Compound & Symmetry & Case & measured & Functional & Remark & Result \\
\hline
triclinic Sr$_2$FeWO$_6$ & P$\bar{1}$ & - & - & r2SCAN+U & - & hole mass along an axis tilted 10° from [011] 8.3 mₑ; valence-band hole effective mass at an angle of 9° to a 23 mₑ \\
tetragonal MnFe$_2$S$_4$ & I$\bar{4}$ & start: r²SCAN & - & spin-polarised G0W0@r2SCAN (with r2SCAN+U's spin-orbit coupling added) & - & spin–orbit-corrected G₀W₀(r²SCAN) bandgap 1.51 eV; splitting between majority- and minority-spin CBMs in r²SCAN-based G0W0 with spin-orbit interaction 0.15 eV; r2SCAN+G0W0+SOC separation between the conduction band edge and the lowest unoccupied d state 0.00 eV \\
tetragonal Sr$_2$Au$_4$Ge$_3$Sb & P$\bar{4}$m2 & - & - & DFT (r2SCAN) & - & real relative permittivity (n² − k²) at 633 nm -2.9; optical dielectric constant (imaginary part, 633 nm) 11 \\
Al3AsSb2 & Imm2 & - & - & DFT (LDA) & doubtful: it includes the strain energy of another functional's geometry & enthalpy of formation -0.24 eV/atom \\
Ag3Sn on Si(110) & - & - & - & DFT (r2SCAN) & - & interface energy E$_{int}$ 0.89 J/m^2 \\
MoSn$_3$Se$_8$ & - & ultrathin sheet & - & PBEsol+DMFT & not the ground state & largest screened d-shell local moment in the paramagnetic phase 1.069 μ_B; maximum short-time (τ = 0) d-shell moment 2.009 μ_B; mass enhancement m*/m 1.798 \\
orthorhombic Al$_5$P$_2$As$_3$ & Imm2 & - & - & PET-OMat-S+D3(BJ) (machine-learned potential) & - & frequency of the lowest Γ-point optical mode (negative values denote imaginary frequencies) 76.53 1/cm; lattice thermal conductivity (κ$_{xx}$ + κ$_{yy}$ + κ$_{zz}$)/3 at 300 K 39.78 W/mK; κ$_l$,avg (300 K, no isotope scattering) 39.78 W/mK \\
non-crystalline aluminum zirconium silicon oxide (Zr/(Al+Zr+Si) = 0.35, Si/(Al+Zr+Si) = 0.27) & - & - & - & r2SCAN+rVV10 & a learned potential made the glass & mass density 3.790 g/cm³; elastic modulus 106.926 GPa; mean cationic coordination number ⟨CN⟩ 4.950; average bond distance 1.906 angstrom; formation energy -3.274 eV/atom \\
bcc V (110)/cubic Cs$_2$GeF$_6$ (111) stack & - & - & - & r2SCAN+rVV10 & this method failed a lab check: work of separation & work of separation W$_{sep}$ 0.177 J/m^2 \\
tetragonal TaVPt$_6$ & P4/mmm & - & - & DFT (r2SCAN) & - & net magnetization 0.00 μB/atom \\
Mg2HgSe3 & Cc & - & - & r2SCAN+rVV10 & - & Hg 5d electron count per atom (filled states) 10; centre of gravity of the occupied Hg 5d states with respect to the top of the valence band -5.93 eV; Se 4p electron count per atom (filled states) 5.3; centre of gravity of the occupied Se 4p states with respect to the top of the valence band -1.73 eV \\
MoRuIrO6 & P-3m1 & at 6 GPa & - & PBEsol+DMFT & - & largest screened d-shell local moment in the paramagnetic phase 1.837 μ_B; maximum short-time (τ = 0) d-shell moment 2.172 μ_B \\
monoclinic MgTiO$_2$ & C2 & - & - & r2SCAN+U & - & elastic shear modulus 101 GPa; Young's modulus E 252 GPa \\
triclinic Ba$_2$CuFe$_2$F$_{14}$ & P$\bar{1}$ & - & - & r2SCAN+U & - & enthalpy of formation -2.78 eV/atom \\
cubic Ta$_3$CoAl$_2$C & Fd$\bar{3}$m & - & - & DFT (r2SCAN) & - & ratio of the second-largest to the largest principal plasma energy 1; solar absorption efficiency of a flat surface 45 %; visible light transmittance of a film 200 nm thick 0.00 %; plasmonic quality factor −ε$_1$/ε$_2$ at 555 nm 0.02; reflectivity R(λ = 555 nm) 54 %; ΔR between polarizations at 555 nm 0 points \\
BiAlGeO5 & Pbam & - & - & DFT (r2SCAN) & - & elastic shear modulus 92.1 GPa; Young's modulus E 236 GPa; Poisson's ratio (μ) 0.28; ρ 7.19 g/cm³; K 175 GPa; elastic anisotropy (universal index) 0.14 \\
LaSeBr & P4/nmm & - & - & vdW-DF3-opt2 & - & calculated E$_{gap}$ 0.77 eV \\
monoclinic C$_{10}$H$_6$Br$_2$Cl$_2$CuI$_2$N$_2$ & C2/c & - & - & r2SCAN+rVV10 & - & onset of opposite-spin states below the top of the valence band 0.02 eV; spin splitting between the conduction band edges 2.11 eV \\
orthorhombic ScFeO$_3$ & Amm2 & - & ScFeO3 (R3c): ordered moment = 3.71 μB (for Fe, roughly, at 5 K) & mBEEF & not the ground state & largest single-site spin moment (m$_{max}$) 4.102 μ_B \\
tetragonal Y$_2$RhAuC & P4/mmm & - & - & DFT (r2SCAN) & - & Y 4d electron count per atom (filled states) 2.0; mean energy of the filled yttrium 4d states measured from the Fermi level -2.81 eV; Rh 4d electron count per atom (filled states) 8.0; mean energy of the filled rhodium 4d states measured from the Fermi level -3.13 eV; Au 5d electron count per atom (filled states) 9.6; mean energy of the filled gold 5d states measured from the Fermi level -4.82 eV \\
tetragonal Ta$_4$Nb$_4$NiPd$_3$ & I4mm & at 6 GPa & - & DFT (PBEsol) & - & volume 15.8 Å³ per atom \\
AlInGa2As4 & P-42m & - & - & HSE06@PBE & - & calculated E$_{gap}$ 1.16 eV \\
tetragonal HfTe & I4$_1$md & - & - & DFT (r2SCAN) & - & Hf 5d electron count per atom (filled states) 3.4; mean energy of the filled hafnium 5d states measured from the Fermi level -3.07 eV; Te 5s electron count per atom (filled states) 1.6; mean energy of the filled tellurium 5s states measured from the Fermi level -13.30 eV; Te 5p electron count per atom (filled states) 4.2; mean energy of the filled tellurium 5p states measured from the Fermi level -5.05 eV \\
monoclinic Y$_2$ScAlO$_6$ & P2$_1$/c & - & - & DFT (r2SCAN) & - & electron–LO-phonon coupling constant α$_e$ 3.11; polaron binding energy for electrons 250 meV; polaronic electron mass 2.8 mₑ; Fröhlich polaron coupling constant for holes 3.49; hole-polaron binding energy E$_b$ 285 meV; mean polar LO phonon energy 77 meV \\
rhombohedral SrThN$_2$ & R$\bar{3}$m & - & - & r2SCANh & - & enthalpy of formation -1.54 eV/atom \\
orthorhombic WCoPt(010) surface & Imm2 & 9.2 Å film & - & PET-OMat-S (machine-learned potential) & - & surface energy σ 2.92 J/m^2 \\
rhombohedral CrAu$_4$Zn$_3$ & R$\bar{3}$m & - & - & DFT (r2SCAN) & - & elastic shear modulus 23.0 GPa; Young's modulus E 65.1 GPa; Poisson's ratio (μ) 0.42; ρ 13.5 g/cm³; K 130 GPa; elastic anisotropy (universal index) 7.3 \\
monoclinic Ag$_2$SbSe$_3$ & C2/m & - & - & r2SCAN+rVV10 & - & enthalpy of formation -0.04 eV/atom \\
orthorhombic Na$_2$MgZnSb$_2$ & Ibam & - & - & r2SCAN+rVV10 & - & energy above the convex hull 9 meV atom⁻¹; cohesive energy E$_c$ 2.41 eV/atom; ρ 4.13 g/cm³; formation energy per atom including spin-orbit coupling -0.513 eV/atom \\
monoclinic Ba$_3$SrRu$_2$O$_9$ & C2/c & - & - & r2SCAN and HSE06 & - & highest polar longitudinal optical phonon frequency 765 1/cm \\
orthorhombic PdGe$_2$ & Cmce & - & - & DFT (r2SCAN) & - & closest Ge–Ge contact distance 2.54 angstrom; shortest Pd–Ge distance 2.60 angstrom \\
rhombohedral CaPdP$_2$O$_6$ & R3 & - & - & DFT (r2SCAN) & doubtful: the cell is unstable against strain in DFT & elastic stiffness c11 68.69 GPa; elastic stiffness c12 23.12 GPa; elastic stiffness c13 2.13 GPa; elastic stiffness c33 23.72 GPa; elastic stiffness c44 -11.16 GPa \\